compound; symmetry; system; observed; method; volume [Å³ per atom]
Sr4Te3; R-3m; -; -; B3LYP; 42.8
Sc5W2C7; Cmmm; -; -; r2SCAN+rVV10; 12.5
Zr2PdNiCu2In2; P-4m2; -; -; MACE-MPA-0 (machine-learned potential); 16.9
1T-NbSe2; P-3m1; -; NbSe2 (P-6m2): volume 22.24 Å³/atom (diffraction); r2SCAN+rVV10; 22.1
KTcBr6Cl; P1; -; -; r2SCAN+rVV10; 32.2
ZnGeAs2; C2; -; ZnGeAs2 (I-42d): volume 22.40 Å³/atom (diffraction); r²SCAN; 22.5
PNO; Cc; (001) biaxial strain, ε = +1%; -; PET-OMat-S+D3(BJ) (machine-learned potential); 12.6
BiSbSe3; P2/m; -; -; PET-MAD-S 1.6+D3(BJ) (machine-learned potential); 27.9